DFT results

With r²SCAN+rVV10, we obtain for Cl<sub>6</sub>EuK<sub>2</sub>Li [Fm-3m, No. 225] a nearest-neighbour Li–Cl distance of 2.49 angstrom, a nearest-neighbour Eu–Cl distance of 2.65 angstrom and a nearest-neighbour K–Cl distance of 3.63 angstrom.
Calculations on AlCr<sub>3</sub> [Pm-3n, No. 223] (at the lattice parameters of Cr<sub>3</sub>Si) with DFT-r2SCAN yield a net magnetic moment μ of 0.00 μ_B/atom.
With HSE06+SOC, we obtain for free holes in CuLaP<sub>2</sub>Zn [P3m1, No. 156] a maximum power factor divided by relaxation time at 300 K of 8.9 ×10¹⁰ W/(m K² s), a maximum power factor divided by relaxation time at 600 K of 31 ×10¹⁰ W/(m K² s) and a maximum power factor divided by relaxation time at 900 K of 60 ×10¹⁰ W/(m K² s).
With DFT-r2SCAN, we obtain for Cu<sub>2</sub>FeGa<sub>3</sub> [P4/mmm, No. 123] an enthalpy of formation of 0.04 eV atom⁻¹.
With DFT-r2SCAN, we obtain for Cu<sub>2</sub>EuS<sub>4</sub>Si [I-42m, No. 121] a volume per atom of 19.4 Å³/atom.
Calculations on BaVF5 [P212121] with r²SCAN+U shifted to the HSE06 gap yield a direct absorption onset at α = 1 μm⁻¹ of 4.96 eV, a calculated absorption onset energy minus bandgap of 1.30 eV, a direct absorption onset at α = 10 μm⁻¹ of 7.40 eV, an absorption coefficient at 589 nm from direct transitions of 0.00 per μm and a theoretical maximum power conversion efficiency of a 0.5 μm thick solar cell from direct absorption of 0.0 %.
Calculations on NiAs-type IrSb with DFT-HSE06 yield a DOS near E<sub>F</sub> (about ±0.4 eV) of 0.370 states/eV per atom.
Calculations on a nitrogen substitutional on oxygen in wolframite indium tantalate (on the 4g position, fractional coordinates 0.29, 0.4, 0.06) with r²SCAN with HSE06 band edges yield a FWHM at 300 K of the luminescence from electron capture by a centre of charge 0 of 0.65 eV.
Calculations on Zr3C2 [Fddd] with DFT-r2SCAN yield a mean atoms-in-molecules (AIM) basin volume for Zr of 16.1 Å3 and a mean atoms-in-molecules (AIM) basin volume for C of 15.3 Å3.
With DFT-r2SCAN, we obtain for a substitutionally disordered alloy of Cu<sub>2</sub>Hg<sub>0.25</sub>Fe<sub>0.75</sub>GeS<sub>4</sub> [I-42m, No. 121] an E<sub>mix</sub> of 2.3 meV per atom, a regular-solution interaction parameter of 0.099 eV per shared site, a D<sub>calc</sub> of 4.65 g cm⁻³ and a (V − V<sub>Vegard</sub>)/V<sub>Vegard</sub> of -0.1 %.
With r²SCAN+rVV10, we obtain for HfTaSe3Te [Pm] a volume per atom of 24.7 Å³/atom.
Calculations on Al<sub>13</sub>Ru<sub>4</sub> [C2/m, No. 12] with DFT-r2SCAN yield an enthalpy of formation of -0.57 eV atom⁻¹.
Calculations on CaLa<sub>2</sub>Y<sub>4</sub> [R-3m, No. 166] with DFT-r2SCAN yield a net magnetic moment μ of 0.00 μ_B/atom.
Calculations on InSe3 [P1] with HSE06+SOC yield a thermoelectric power of the undoped crystal at 900 K with density-of-states scattering of -755 μV K⁻¹.
With DFT-r2SCAN, we obtain for O<sub>16</sub>SiSn<sub>7</sub> [Immm, No. 71] a G of 103 GPa and a Young modulus of 266 GPa.
With r²SCAN+rVV10, we obtain for F<sub>2</sub>SSi [Pnna, No. 52] a hole mass along the b-axis of 1.3 m0, a m<sub>h</sub>* (∥ a) of 1.7 m0 and a hole effective mass along the c axis of 16 m0.
Calculations on CdHgS<sub>6</sub>Zn<sub>4</sub> [P3m1, No. 156] with MACE-MPA-0+D3(BJ) (machine-learned potential) yield a C44 of 14.81 GPa, a ν<sub>H</sub> of 0.362, a longitudinal sound velocity v<sub>l</sub> (polycrystalline) of 4.404 km/s, a transverse wave speed c<sub>T</sub> in a polycrystalline solid of 2.048 km/s and an elastic-constant Debye temperature T<sub>D</sub> of 247.3 K.
With DFT-PBEsol, we obtain for TaCu5Al4 [P4/mmm] a DOS near E<sub>F</sub> (about ±0.2 eV) of 0.275 states/eV per atom.
Calculations on Al<sub>2</sub>CTe [I-42d, No. 122] with DFT-r2SCAN yield a highest phonon frequency ω<sub>max</sub> of 775 cm-1, a highest zone-center longitudinal optical phonon frequency of 775 cm-1, a mean phonon frequency of 331 cm-1, a first-moment Debye temperature of 635 K, a widest phononic band gap of 113 cm-1 and a ZPE of 61.5 meV per atom.
Calculations on hydrogen at an interstitial site in Ga<sub>7</sub>InN<sub>8</sub> [Cm, No. 8] with DFT-HSE06 (remark: further charges may be stable) yield a (+1/-1) defect level above the top of the valence band of 2.63 eV and a (+1/-1) defect level below the bottom of the conduction band of 0.06 eV.
With RPA@r²SCAN, we obtain for PdSi2 [Fm-3m] an enthalpy of formation of -0.10 eV atom⁻¹.
Calculations on Bi<sub>2</sub>Ga<sub>3</sub>InP<sub>2</sub> [P-4m2, No. 115] with PET-OMAD-S (machine-learned potential) yield a softest optical mode frequency at q = 0 (negative if unstable) of 18.60 cm-1.
Calculations on P63mc GaN(11-20) on Cmce P(010) with r²SCAN+rVV10 with HSE06 band edges yield a valence band step from P to GaN of -1.64 eV and a conduction band step from P to GaN of 1.17 eV.
With DFT-r2SCAN, we obtain for BBi<sub>2</sub>Sc<sub>6</sub> [Fm-3m, No. 225] a volume per atom of 22.1 Å³/atom.
As measured, Bi2Ga4O9 (Pbam) has a band gap of 2.75 eV (powder). Calculations on Bi<sub>2</sub>Ga<sub>4</sub>O<sub>9</sub> [Pbam, No. 55] with DFT-HSE06 yield a calculated lowest direct bandgap of 4.39 eV, a calculated band-gap energy (incl. SOC) of 4.17 eV, a D<sub>calc</sub> of 7.10 g cm⁻³ and a ΔE vs. competing phases of -22 meV per atom.
Calculations on conduction electrons in tantalum pentoxide [C2, No. 5] with HSE06+SOC yield a maximum power factor divided by relaxation time at 300 K of 10 ×10¹⁰ W/(m K² s), a maximum power factor divided by relaxation time at 600 K of 33 ×10¹⁰ W/(m K² s) and a maximum power factor divided by relaxation time at 900 K of 53 ×10¹⁰ W/(m K² s).
Calculations on the YScO<sub>3</sub>(001)/hexagonal Si<sub>3</sub>N<sub>4</sub>(10-10) interface with r²SCAN+rVV10 yield a work per unit area to separate the interface into two free surfaces of 2.19 J/m², a shortest interfacial contact distance of 1.68 angstrom and an interface dipole (ID) of -2.70 eV.
With DFT-r2SCAN, we obtain for CoPSb [Pbca, No. 61] a calculated lowest direct bandgap of 0.71 eV and a calculated band-gap energy (incl. SOC) of 0.50 eV.
With r²SCAN with HSE06 band edges, we obtain for a vacancy on the tin sublattice in langasite-type Ga<sub>5</sub>La<sub>3</sub>O<sub>14</sub>Sn (defect formation energy minimized over growth conditions) (remark: By its imaginary polar vibration the perfect crystal would distort at 0 K, and these numbers are for the undistorted form) a charge-state +1 formation energy (E<sub>F</sub> at the VB maximum) of 4.69 eV, a charge-state 0 formation energy (E<sub>F</sub> at the VB maximum) of 6.01 eV, a charge-state -1 formation energy (E<sub>F</sub> at the VB maximum) of 7.68 eV, a charge-state -3 formation energy (E<sub>F</sub> at the VB maximum) of 12.25 eV and a charge-state -4 formation energy (E<sub>F</sub> at the VB maximum) of 14.23 eV.
With DFT-r2SCAN, we obtain for IrLaSc [Pnma, No. 62] a CIE L* of 73, an a* value of 0.00, a CIELAB b* of 3 and a C*<sub>ab</sub> of 3.
Calculations on an arsenic substitutional on yttrium in a-Y<sub>40</sub>O<sub>60</sub> with DFT-HSE06 (remark: this method failed its lab check; a learned potential made the glass) yield a standard deviation of the (+2/+1) trap level above E<sub>V</sub> among sites of 0.48 eV, a standard deviation of the (+1/0) trap level above E<sub>V</sub> among sites of 0.34 eV, a standard deviation of the (0/-1) trap level above E<sub>V</sub> among sites of 0.19 eV and a standard deviation of the (+2/0) trap level above E<sub>V</sub> among sites of 0.40 eV.
Calculations on CsO<sub>6</sub>SbW [Ima2, No. 46] with DFT-r2SCAN yield a calculated direct gap E<sub>g</sub>,dir with spin-orbit coupling included of 3.44 eV.